Computed values

Crystal & Symmetry & Case & expt. & Theory & Remark & Result \\
\hline
AlYbLiF$_{6}$ & P$\bar{3}$1c & p-type transport & - & r²SCAN + spin-orbit coupling & The undoped crystal's own electrons and holes change the coefficient by 10 μV/K or more up to 10²¹ per cm³ at 300 K, up to 10²¹ at 600 K and up to 10²¹ at 900 K, and the second set's often at heavier doping and lower temperature too. Those values, of which some even have their sign reversed, hang on the overlap, and on giving electrons and holes the same relaxation time. r2SCAN can close a real gap; The holes are so heavy that they may hop rather than move in bands, which the calculation assumes & Seebeck coefficient (1e+18 cm⁻³ doping, 600 K) -51 uV/K; Seebeck coefficient (1e+19 cm⁻³ doping, 600 K) -51 uV/K; Seebeck coefficient (1e+20 cm⁻³ doping, 600 K) -52 uV/K; Seebeck coefficient (1e+21 cm⁻³ doping, 600 K) -58 uV/K \\
BeAcSi & P6$_{3}$/mmc & (10$\bar{1}$2) face & - & DFT-r2SCAN & - & E$_{vac}$ − E$_{F}$ 3.08 eV \\
TiKCs$_{2}$F$_{6}$ & Immm & - & - & r²SCAN+U & - & F 2p orbital occupancy per atom 5.7; VBM-referenced center of mass of the occupied F 2p partial DOS -5.52 eV \\
HgSnSe & P3m1 & - & - & r²SCAN+rVV10 & - & Re(ε) at 633 nm 19; imaginary permittivity ε″ at 633 nm 30 \\
AuCsC$_{2}$ & P4$_{2}$/mmc & - & - & WC & - & harmonic mean of the directional hole effective masses 0.794 m0 \\
TlLi$_{3}$ & Fm$\bar{3}$m & neutral oxygen interstitial defect ($\mathrm{O_{i}}$), 32-atom cell, Li-rich & - & vdW-DF & doubtful: it includes the strain energy of another functional's geometry & E$_{f}$ -3.79 eV \\
ordered FeAs$_{1.5}$P$_{0.5}$ & Pm & - & - & r²SCAN shifted to the HSE06 gap & - & calculated absorption onset relative to the band gap 0.55 eV; direct optical absorption onset E$_{onset}$ at 10 μm⁻¹ 2.13 eV; direct absorption coefficient at 589 nm 8.4 per μm; ideal solar cell efficiency η (thickness L = 0.5 μm, direct absorption) 16.8 % \\
Cd$_{2}$MgBeTe$_{4}$ & P$\bar{4}$2m & +1.6% biaxial strain in the (001) plane & - & DFT-PBEsol & - & strain energy 2.319 meV atom⁻¹; ⟨σ$_{∥}$⟩ (tension positive) 0.751 GPa \\
Zr$_{5}$Sb$_{3}$P & P6$_{3}$/mcm & - & - & DFT-r2SCAN & - & ρλ product along the least favorable axis 23.8 ×10⁻¹⁶ Ω m² \\
Zn$_{2}$CuCa$_{2}$P$_{3}$ & P6$_{3}$/mmc & europium on the calcium site ($\mathrm{Eu_{Ca}}$), in the growth that favours it most & - & r²SCAN with HSE06 band edges & - & E$_{form}$ at the VBM (q = +1) 0.35 eV; E$_{form}$ at the VBM (q = 0) 0.02 eV \\
wurtzite GaN & P63mc & Cd on Ga's site next to a vacancy of Ga & - & DFT-HSE06 & Cd_Ga–v_Ga(0) can rearrange into a lower defect; the host may rearrange around Cd_Ga–v_Ga(0); Cd_Ga–v_Ga can rearrange into a lower defect & total magnetisation (charge state 0) 0 μB \\
Sc$_{5}$Se$_{8}$ & C2/m & (31$\bar{2}$) face, Se-terminated, with Se and Sc beneath & - & r²SCAN+rVV10 & - & E$_{vac}$ − E$_{F}$ 4.85 eV \\
C$_{18}$H$_{28}$MnN$_{6}$O$_{2}$S$_{2}$ & P$\bar{1}$ & - & - & r²SCAN+rVV10 shifted to the HSE06 gap & - & refractive index in the long-wavelength limit 1.70; high-frequency dielectric constant ε$_{∞}$ 2.91; n at 589 nm 1.74; birefringence Δn at long wavelengths 0.168; refractive-index anisotropy at 589 nm 0.189; Abbe number 30 \\
Zr4Zn2In & Cc & - & - & DFT-r2SCAN & - & calculated electronic band gap 0.00 eV \\
Ca$_{2}$Ge$_{3}$O$_{8}$ & C2/m & at 300 K & - & DFT-r2SCAN & - & median phonon MFP for thermal transport 43 nm; median heat-carrier speed 4.0 km/s; thermal-conductivity-weighted median phonon lifetime 8.8 ps \\
CuPd$_{2}$Ga & Fm$\bar{3}$m & - & - & DFT-r2SCAN & - & N(E) within ~0.2 eV of E$_{F}$ 0.407 states/eV per atom; mean Fermi speed 7.529 10⁵ m/s \\
RhLi$_{4}$H$_{5}$ & I4/mmm & - & - & DFT-r2SCAN & - & 400–700 nm absorption cross section per volume of a sphere in water in the small-particle limit 30 μm²/μm³; 700–1350 nm absorption cross section per volume of a sphere in water in the small-particle limit 22 μm²/μm³ \\
Ga$_{3}$In$_{2}$Sr$_{3}$ & Cmcm & - & - & DFT-r2SCAN & - & ρλ product along the least favorable axis 72.0 ×10⁻¹⁶ Ω m² \\
In$_{2}$CaAs$_{2}$ & R$\bar{3}$m & - & - & r²SCAN+D4 & - & calculated electronic band gap 0.26 eV \\
Sc$_{4}$Sr$_{2}$BaO$_{9}$ & R$\bar{3}$m & - & - & DFT-PBEsol & - & bulk modulus B$_{0}$ 128 GPa \\
perovskite YTiO3 & Pnma & - & volume 11.55 Å³/atom (293 K, diffraction) & r²SCAN+U, at 300 K with vibrations & - & vibrationally corrected r²SCAN+U equilibrium volume at 300 K 11.77 Å³/atom \\
CrCaF$_{5}$ & C2/c & - & - & r²SCAN+U & - & energy above the convex hull 7 meV atom⁻¹; volumetric mass density 3.14 g/cc \\
Sn$_{4}$HfS$_{8}$Se$_{2}$ & C2/m & +1.5% biaxial strain in the (001) plane & - & HSE06+D3(BJ) & - & calculated lowest direct bandgap 1.852 eV \\
magnesium silicon phosphide (MgSiP$_{2}$) & Pna2$_{1}$ & antisite phosphorus on the silicon sublattice ($\mathrm{P_{Si}}$) & - & DFT-HSE06 & - & (+/−) CTL above the VBM 1.76 eV; (+/−) CTL below the CBM 0.79 eV \\